Simulation summary

Cs2ZnVS4 (cesium zinc vanadium sulfide) (space group Fddd)
functional: r2SCAN+rVV10
formation energy: -1.3 eV per atom

intermetallic FeNiRh2 (space group P4/mmm)
functional: r²SCAN
formation energy: -0.1 eV per atom

GaAlNSb (space group Pmc2_1)
functional: r²SCAN
formation energy: -0.3 eV per atom

K3CrO3F3 (space group R3)
functional: r²SCAN
formation energy: -2.4 eV per atom

Sr2YCoO5 (strontium yttrium cobalt oxide) (space group P2_1/c)
functional: r2SCAN+U
formation energy: -2.8 eV per atom

intermetallic BaIn2Bi (space group Cmcm)
functional: r2SCAN+rVV10
formation energy: -0.6 eV per atom

Pd2In (space group Fd-3m)
functional: MACE-MPA-0 (machine-learned potential)
formation energy: -0.2 eV per atom
observed: Pd2In (Pnma): formation enthalpy = -181.2 kJ/mol (powder, 320 K, liquid-tin solution calorimetry)

elpasolite Cs2ScAgBr6
functional: GGA-PBEsol
formation energy: -1.7 eV per atom

Fe3Ge2 (iron germanide) (space group P-6m2)
functional: r²SCAN
formation energy: 0.0 eV per atom

Ag2MgSnS4 (silver magnesium tin sulfide) (space group P-42m)
functional: r²SCAN
formation energy: -0.7 eV per atom

RbN (rubidium nitride) (space group C2/m)
functional: r²SCAN
formation energy: -0.1 eV per atom

intermetallic Ti4AuZn3 (space group P4/mmm)
functional: rev-vdW-DF2
remark: doubtful: it includes the strain energy of another functional's geometry
formation energy: -0.2 eV per atom

ordered W0.5Mo0.5S2 (space group P-6m2), P-6m2 ordering, 50% unlike pairs
functional: BEEF-vdW
remark: doubtful: it includes the strain energy of another functional's geometry
formation energy: -0.9 eV per atom

Sc8C3OSe4 (space group R-3m)
functional: r²SCAN
formation energy: -1.7 eV per atom

Ta4NiP (tantalum nickel phosphide) (space group I422)
functional: r²SCAN
formation energy: -0.6 eV per atom

Sr2In3N2 (strontium indium nitride) (space group C2/m)
functional: r²SCAN
formation energy: -0.5 eV per atom

Rb2InGaS4 (rubidium indium gallium sulfide) (space group P2/m)
functional: DFT-LDA
remark: doubtful: it includes the strain energy of another functional's geometry
formation energy: -1.0 eV per atom

CsRbY2Se4 (cesium rubidium yttrium selenide) (space group P-6m2)
functional: HSE
formation energy: -2.0 eV per atom

Rb2USnS4 (space group P2/m)
functional: r2SCAN+rVV10
formation energy: -1.4 eV per atom

Pt3Ge0.5Al0.5 (space group I4/mcm), random alloy
functional: r²SCAN
formation energy: -0.5 eV per atom

1:2 ordered perovskite Ba3CaTa2O9
functional: MACE-MPA-0+D3(BJ) (machine-learned potential)
formation energy: -3.3 eV per atom

FeIrZn (space group Imm2)
functional: r²SCAN
formation energy: -0.1 eV per atom

V3In (space group Pm-3n)
functional: RPA@r2SCAN
remark: doubtful: it includes the strain energy of another functional's geometry
formation energy: 0.1 eV per atom

BaRhAl4Si2 (barium rhodium aluminum silicide) (space group P4/mmm)
functional: HSE
formation energy: -0.6 eV per atom

Rb3NbO8 (rubidium niobium oxide) (space group I-42m)
functional: MACE-MPA-0 (machine-learned potential)
formation energy: -1.5 eV per atom

Sr3ZnCuO5 (strontium zinc copper oxide) (space group Imm2)
functional: HSE
formation energy: -2.0 eV per atom

rhombohedral Al4C3 (space group R-3m)
functional: r2SCAN+D4
formation energy: -0.2 eV per atom
observed: formation enthalpy = -51.6 kcal/mol (298 K)

SrAl2ThO6 (strontium aluminum thorium oxide) (space group R32)
functional: r²SCAN
formation energy: -3.5 eV per atom

intermetallic Fe3Co2Rh2 (space group R-3m)
functional: r²SCAN
formation energy: -0.2 eV per atom

intermetallic Na3Au3Bi2 (space group R-3m)
functional: r2SCAN+rVV10
formation energy: -0.3 eV per atom

intermetallic MoCuAl4 (space group P4/mmm)
functional: MACE-MPA-0 (machine-learned potential)
remark: doubtful: it relaxed to a cell whose proportions differ from the given one's by over 8%
formation energy: 0.0 eV per atom

ordered Ti2In0.5Al0.5 (space group C2/m)
functional: r²SCAN
formation energy: -0.2 eV per atom